{"compound": "K2VTe3O12", "space_group": "R-3m", "method": "r2SCAN", "θ_CW [K]": -11}
{"compound": "Ta2TiVSi4", "space_group": "Pmm2", "method": "r2SCAN", "remark": "doubtful", "c-axis lattice parameter [angstrom]": 4.849}
{"compound": "LaFeZr2N4", "space_group": "Cmcm", "method": "r2SCAN", "La 5d orbital occupancy per atom": 1.5, "barycentre of the filled part of the La 5d band referenced to the Fermi energy [eV]": -3.91, "La 4f orbital occupancy per atom": 0.3, "barycentre of the filled part of the La 4f band referenced to the Fermi energy [eV]": -2.61, "Fe 3d orbital occupancy per atom": 6.4, "barycentre of the filled part of the Fe 3d band referenced to the Fermi energy [eV]": -3.07}
{"compound": "Zn2SnSb2", "space_group": "C2/m", "method": "r²SCAN+rVV10", "calculated energy gap [eV]": 0.0}
{"compound": "CoMoN2", "space_group": "P6_3/mmc", "system": "NSP calculation", "method": "r2SCAN", "incompressibility [GPa]": 344}
{"compound": "Hf4AlC2S", "space_group": "P-6m2", "method": "r2SCAN", "ω_p [eV]": 3.18, "rms Fermi velocity ⟨v_F²⟩^(1/2) [×10⁵ m/s]": 5.69, "λ × ρ_0 [×10⁻¹⁶ Ω m²]": 28.4, "min. plasma freq. [eV]": 1.96, "maximum Drude plasma frequency [eV]": 3.64, "resistivity scaling figure of merit ρλ for the best axis [×10⁻¹⁶ Ω m²]": 22.0}
{"compound": "MgZn4S4Se", "space_group": "Imm2", "system": "(100) surface, 3.9 Å film", "method": "r2SCAN", "γ_surf [J/m2]": 0.4}
{"compound": "VMoO5", "space_group": "P4/n", "method": "PBEsol+U", "remark": "without LO-TO splitting", "maximum zone-center phonon frequency (no LO-TO splitting) [cm-1]": 966}
{"compound": "L-Mg2NF", "system": "C atom occupying a N lattice site, under the most favorable growth conditions for the defect", "method": "r²SCAN with HSE06 band edges", "remark": "further charges may be stable", "formation energy (E_F = E_g/2) [eV]": 2.35}
{"compound": "TiNb2Te6", "space_group": "C2/m", "method": "r²SCAN+rVV10", "nearest-neighbour bond length d(Ti–Te) [angstrom]": 2.75, "nearest-neighbour bond length d(Nb–Te) [angstrom]": 2.76}
{"compound": "fcc Ca", "space_group": "Fm-3m", "system": "under uniaxial strain of +3% in the [111] direction, other dimensions fixed", "method": "HSE06", "DOS within ~0.2 eV of E_F [states/eV per atom]": 0.960, "Fermi-surface average of v_F [10⁵ m/s]": 5.717}
{"compound": "cubic CeO2(111) on top of trigonal SnS2(0001)", "method": "r²SCAN+rVV10 with HSE06 band edges", "valence band offset E_v(CeO2) − E_v(SnS2) [eV]": 0.13, "conduction band offset E_c(CeO2) − E_c(SnS2) [eV]": 1.33}
{"compound": "Sr2AgAu6Si", "space_group": "C2/m", "method": "r2SCAN", "product of resistivity and electron mean free path along the least favourable axis [×10⁻¹⁶ Ω m²]": 34.1}
{"compound": "OsSbSe", "space_group": "P2_1/c", "method": "r2SCAN", "b-axis hole mass m_h,b [m_0]": 0.63, "hole effective mass at 4 degrees from the direction perpendicular to the bc plane [m_0]": 1.1, "hole effective mass at 4° from the c axis [m_0]": 1.9}
{"compound": "ThNH", "space_group": "F-43m", "method": "r2SCAN", "Th 6d orbital occupancy per atom": 2.0, "DOS-weighted average of E − E_VBM over occupied Th 6d states [eV]": -2.57, "Th 5f orbital occupancy per atom": 0.6, "DOS-weighted average of E − E_VBM over occupied Th 5f states [eV]": -1.11, "N 2p orbital occupancy per atom": 3.9, "DOS-weighted average of E − E_VBM over occupied N 2p states [eV]": -1.20}
{"compound": "RbZn(SO4)Cl", "space_group": "P21/c", "method": "r2SCAN", "b-axis hole mass m_h,b [m_0]": 17, "hole effective mass at 23 degrees from the direction perpendicular to the bc plane [m_0]": 20}
{"compound": "ScHf2Pt2", "space_group": "P4/mbm", "system": "neutral Pt vacancy, 30-atom cell, from the pure elements", "method": "revTPSS", "remark": "doubtful: it includes the strain energy of another functional's geometry", "defect formation enthalpy ΔH_f [eV]": 3.6}
{"compound": "La6RuPdPt2", "space_group": "R3", "method": "r2SCAN", "ε_2 at 0.5 eV excluding the intraband (Drude) term": 58, "ε_2 at 0.75 eV excluding the intraband (Drude) term": 42, "ε_2 at 1 eV excluding the intraband (Drude) term": 35, "ε_2 at 1.25 eV excluding the intraband (Drude) term": 28, "ε_2 at 1.5 eV excluding the intraband (Drude) term": 23, "ε_2 at 2 eV excluding the intraband (Drude) term": 16}
{"compound": "MgHfO3", "space_group": "R-3", "method": "r²SCAN shifted to the HSE06 gap", "direct optical absorption onset E_onset at 1 μm⁻¹ [eV]": 6.79, "calculated E_onset − E_g [eV]": 0.03, "direct optical absorption onset E_onset at 10 μm⁻¹ [eV]": 6.96, "optical absorption coefficient for vertical transitions at a wavelength of 589 nm [per μm]": 0.00, "theoretical maximum power conversion efficiency of a 0.5 μm thick solar cell from direct absorption [%]": 0.0}
{"compound": "cubic CdS(100) on top of tetragonal ZnP2(001)", "method": "r²SCAN+rVV10 with HSE06 band edges", "valence band offset E_v(CdS) − E_v(ZnP2) [eV]": -0.62, "conduction band offset E_c(CdS) − E_c(ZnP2) [eV]": -0.63}
{"compound": "RaGe7P12", "space_group": "R-3", "method": "r2SCAN", "energy above the convex hull [meV per atom]": 0.0, "cohesive energy E_c [eV per atom]": 3.68, "crystal density [g/cm3]": 4.15, "ΔE_f with SOC [eV per atom]": -0.217}
{"compound": "ZrTiSe4", "space_group": "P2/m", "system": "under uniaxial strain of -3% in the [010] direction, other dimensions fixed", "method": "PBEsol+DMFT", "largest screened d-shell local moment in the paramagnetic phase [μ_B]": 0.062, "largest instantaneous d-electron local moment [μ_B]": 1.467, "QP mass enhancement": 1.064}
{"compound": "Mg5CuAu4", "space_group": "P4/mmm", "method": "r2SCAN", "Bader partial charge averaged over Mg sites [e]": 1.61, "Bader partial charge averaged over Cu sites [e]": -1.41, "Bader partial charge averaged over Au sites [e]": -1.66}
{"compound": "Ni3Sn4", "space_group": "C2/m", "method": "r²SCAN+D4", "volume [Å^3/atom]": 18, "experiment": "volume = 17.86 Å³/atom (diffraction)"}